Computed values

ZnCu2Ti3 (space group P4/mmm) / r2SCAN / convex hull distance ΔE_hull 50 meV/atom / E_coh 4.02 eV/atom / DOS at EF 0.40 per eV per atom / bare linear specific-heat coefficient γb 5.64 mJ/(mol K²) / ρ_calc 6.31 g/cc
RhLuH6 (space group R-3m) / PBEsol / S at 298.15 K 117.28 J/(mol K)
Cr30Zr2P19 (space group P-6) / r2SCAN / convex hull distance ΔE_hull 36 meV/atom / E_coh 4.02 eV/atom / DOS at EF 0.48 per eV per atom / bare linear specific-heat coefficient γb 57.6 mJ/(mol K²) / ρ_calc 5.91 g/cc
EuAsO3 (space group P21/m) / r2SCAN / convex hull distance ΔE_hull 53 meV/atom / E_coh 5.01 eV/atom / DOS at EF 0.86 per eV per atom / bare linear specific-heat coefficient γb 10.10 mJ/(mol K²) / ρ_calc 6.72 g/cc
nickel ditelluride (NiTe2) (space group P63mc) / r²SCAN+rVV10 / convex hull distance ΔE_hull 10 meV/atom / E_coh 3.54 eV/atom / DOS at EF 0.52 per eV per atom / bare linear specific-heat coefficient γb 3.69 mJ/(mol K²) / ρ_calc 7.44 g/cc / formation energy E_f calculated with spin–orbit coupling (SOC) -0.235 eV/atom; vs lab value: NiTe2 (P-3m1): Sommerfeld coefficient 5.7 mJ/(mol K²) (at low temperatures, from the heat capacity, on a single crystal), formation enthalpy -21 kcal/mol (298 K); NiTe2 (hexagonal, P-3m1): density 7.575 g/cm³ (300 K)
Fe2HgKI8 (space group P-1) / r²SCAN+U+rVV10 / convex hull distance ΔE_hull 103 meV/atom / DOS at EF 0.34 per eV per atom / bare linear specific-heat coefficient γb 9.7 mJ/(mol K²) / ρ_calc 4.87 g/cc / formation energy E_f calculated with spin–orbit coupling (SOC) -0.473 eV/atom
CoCrP (space group Pnma) / PBEsol+DMFT / electronic specific-heat coefficient γ 18.225 mJ/(mol K²)
Co2NiPd (space group P4/nmm) / r2SCAN / convex hull distance ΔE_hull 64 meV/atom / E_coh 4.51 eV/atom / DOS at EF 0.77 per eV per atom / bare linear specific-heat coefficient γb 7.28 mJ/(mol K²) / ρ_calc 9.91 g/cc
lizardite (Mg3Si2O9H4) (space group P31m) / r²SCAN+rVV10 / vibrational entropy at 50 K 7 J/(mol K) / vibrational entropy at 100 K 34 J/(mol K) / vibrational entropy at 200 K 122 J/(mol K) / vibrational entropy at 298 K 214 J/(mol K) / vibrational entropy at 600 K 439 J/(mol K) / vibrational entropy at 1000 K 635 J/(mol K); vs lab value: Mg3Si2O9H4 (antigorite): standard entropy 53.2 cal/(mol K) (298 K)
Ca3Ag2Au9 (space group Immm) / r2SCAN / convex hull distance ΔE_hull 34 meV/atom / E_coh 3.56 eV/atom / DOS at EF 0.25 per eV per atom / bare linear specific-heat coefficient γb 8.1 mJ/(mol K²) / ρ_calc 11.82 g/cc / formation energy E_f calculated with spin–orbit coupling (SOC) -0.500 eV/atom
δ′-niobium mononitride (NbN) (space group P63/mmc), (11-20) plane strained biaxially by -0.5% / PBEsol+DMFT / electronic specific-heat coefficient γ 1.042 mJ/(mol K²); vs lab value: unstrained NbN (phase not stated): Sommerfeld coefficient 2.6 mJ/(mol K²) (low-temperature specific heat)
Ba5Pt (space group Pmma) / r2SCAN / convex hull distance ΔE_hull 75 meV/atom / E_coh 2.96 eV/atom / DOS at EF 0.91 per eV per atom / bare linear specific-heat coefficient γb 12.84 mJ/(mol K²) / ρ_calc 4.72 g/cc / formation energy E_f calculated with spin–orbit coupling (SOC) -0.292 eV/atom